Values from experiment

PtSn2 (cF12, Fm-3m, 12 atoms per cell) by measurement -> unit cell volume 264.6 Å³, or 22.05 Å³ per atom
GdPtMg (P-62m, 9 atoms per cell, Guinier powder X-ray diffraction) by measurement -> unit cell volume 192.3 Å³, or 21.37 Å³ per atom
CdHo2S4 (spinel, Fd-3m, 56 atoms per cell) by measurement -> unit cell volume 1420 Å³, or 25.36 Å³ per atom
CsSm2CuSe4 (Cmcm, Z = 4, diffraction) by measurement -> unit cell volume 892.2 Å³, or 27.88 Å³ per atom
MnNb3O6 (Immm, Z = 4, 298 K, diffraction) by measurement -> unit cell volume 470.9 Å³, or 11.77 Å³ per atom
Ba2SnO4 (K2MgF4 type, I4/mmm, 14 atoms per cell) by measurement -> unit cell volume 227.9 Å³, or 16.28 Å³ per atom
LaBe13 (NaZn13 type, Fm-3c, 112 atoms per cell) by measurement -> unit cell volume 1141 Å³, or 10.19 Å³ per atom
Cu2S (high chalcocite, hexagonal, P63/mmc, 6 atoms per cell) by measurement -> unit cell volume 91.34 Å³, or 15.22 Å³ per atom